Simulation summary

Cd4SSeTe2 in I-42m, #121 / DFT (LDA) / calculated direct gap Eg,dir: 0.332 eV
Al2NP in Cm, #8, -3% axial strain along [100] at fixed cross-section / hybrid DFT (HSE06) / calculated direct gap Eg,dir: 1.019 eV
Y2Cu2O5 in C2/m, #12, (010) face, film thickness 5.8 Å / HISS / calculated direct gap Eg,dir: 0.621 eV
tetragonal SrTiO3 in I4/mcm / LAK / calculated direct gap Eg,dir: 2.585 eV [lab value: band gap 3.26 eV (perovskite, single crystal, 3 K, optical absorption)]